vacancy-ordered double perovskite Cs2TeI6, at 2 GPa
functional: r²SCAN
lowest optical phonon frequency at Γ (imaginary shown as negative): 18.70 cm^-1

LaIr3Ga2 (space group P6/mmm, hexagonal)
functional: PBEsol with the coupling to phonons
Sommerfeld constant γ: 26.12 mJ/(mol K²)

CoMnTe (space group F-43m)
functional: r²SCAN
cell volume per atom: 16.6 Å^3/atom

YAu2Si2 (space group I4/mmm, tetragonal)
functional: r²SCAN
mass density: 9.74 g/cm3
atomisation energy per atom: 4.66 eV atom⁻¹
DOS at EF: 0.23 per eV per atom

O3-NaRhO2
functional: r²SCAN
cell volume per atom: 10.7 Å^3/atom
expt.: volume 10.75 Å³/atom (diffraction)

AgCuAl2 (space group P-6m2, hexagonal)
functional: GGA-PBEsol
DOS near EF (about ±0.2 eV): 0.256 states/eV per atom
Fermi-surface average of vF: 8.414 10⁵ m/s
G_VRH: 42.40 GPa
Young's modulus (Voigt–Reuss–Hill average): 113.2 GPa
single-crystal elastic constant C11: 165.0 GPa
single-crystal elastic constant C12: 88.29 GPa

CsRb3H4 (space group Pm-3m, cubic)
functional: PET-OMAD-S (machine-learned potential)
G_VRH: 8.04 GPa
Young's modulus (Voigt–Reuss–Hill average): 18.32 GPa
frequency of the highest optical mode at Γ in the computed cell: 601.7 cm^-1
energy of mixing ΔE_mix (reference states: CsH and RbH, both in space group Fm-3m): 7.31 meV/atom
Poisson's ratio (Voigt–Reuss–Hill average): 0.139
speed of sound (longitudinal, polycrystalline): 2.539 km/s

Ga8Se5S3 (space group Cm, monoclinic), neutral V_Se (site 1 of 5), 32-atom cell
functional: PBE0@PBE
calculated width of the largest electronic gap close to EF: 1.478 eV
calculated E_gap (HOMO-LUMO): 1.478 eV

Li5P (space group P-3m1, trigonal)
functional: r²SCAN
total magnetic moment per atom: 0.00 Bohr magnetons per atom

NbSbO4F2 (space group I212121)
functional: r²SCAN
total magnetic moment per atom: 0.00 Bohr magnetons per atom

cubic BN, +0.5% biaxial strain in the (111) plane
functional: GGA-PBEsol
cell volume per atom: 5.9 Å^3/atom
expt.: unstrained BN (F-43m): volume 5.91 Å³/atom (diffraction)

RhCuIn2 (space group P4/mmm)
functional: GGA-PBEsol
DOS near EF (about ±0.2 eV): 0.460 states/eV per atom
Fermi-surface average of vF: 5.710 10⁵ m/s
G_VRH: 27.40 GPa
Young's modulus (Voigt–Reuss–Hill average): 76.86 GPa
single-crystal elastic constant C11: 140.6 GPa
single-crystal elastic constant C12: 125.5 GPa

Np2Tc3Si4 (space group P2_1/c, monoclinic)
functional: r²SCAN
ΔEf: -0.65 eV atom⁻¹

Gd2MgSi2 (space group P4/mbm, tetragonal)
functional: GGA-PBE
modulus of elasticity in shear: 55 GPa
modulus of elasticity: 131 GPa

Pb2Ru(CN)6 (space group P-3, trigonal)
functional: derived from perturbation theory for the dielectric response (r²SCAN)
difference between the in-plane principal refractive indices: 0.000

MoVC2 (space group P-3m1, trigonal)
functional: GGA-PBEsol
lattice parameter along the a axis: 2.866 Å
c-axis length: 5.450 Å
mass density: 7.322 g/cm3
average nearest-neighbor distance: 2.124 Å

Nb2Sn (space group Cmcm, orthorhombic)
functional: r²SCAN
cell volume per atom: 19.3 Å^3/atom

BPO4 (space group F-43m, cubic)
functional: r²SCAN
ΔEf: -2.34 eV atom⁻¹

CdZnS2 (space group P-4m2)
functional: PET-OMAD-S+D3(BJ) (machine-learned potential)
lowest optical phonon frequency at Γ (imaginary shown as negative): 65.51 cm^-1

Ta3NbO10 (space group Cm, monoclinic)
functional: PBE0+D3(BJ)-ATM
remark: doubtful: it includes the strain energy of another functional's geometry
energy of mixing ΔE_mix (reference states: Ta2O5 and Nb2O5, both in space group Cmmm): -0.278 meV/atom

Rb2Bi2O5 (space group Pbam, orthorhombic)
functional: r²SCAN, for the best-conducting or the mean polarisation
photon energy at which the interband ε2 reaches 1 for the best-conducting or the mean polarization: 1.57 eV

Ag5(PO4)Te (space group P4/nmm, tetragonal)
functional: HSE
cell volume per atom: 16.9 Å^3/atom

LaB2C2 (space group P4/mbm)
functional: PBEsol, quasi-harmonic to first order
mean linear thermal expansivity at 300 K calculated with the PBEsol functional: 5.2 10⁻⁶/K
mean linear CTE (300–1000 K, PBEsol): 6.5 10⁻⁶/K
Grüneisen γ (PBEsol, 300 K): 1.13
thermal pressure coefficient αK_T at 300 K (PBEsol): 2.41 MPa/K

CsNa3Th2F12 (space group R3, rhombohedral)
functional: r²SCAN
cell volume per atom: 16.4 Å^3/atom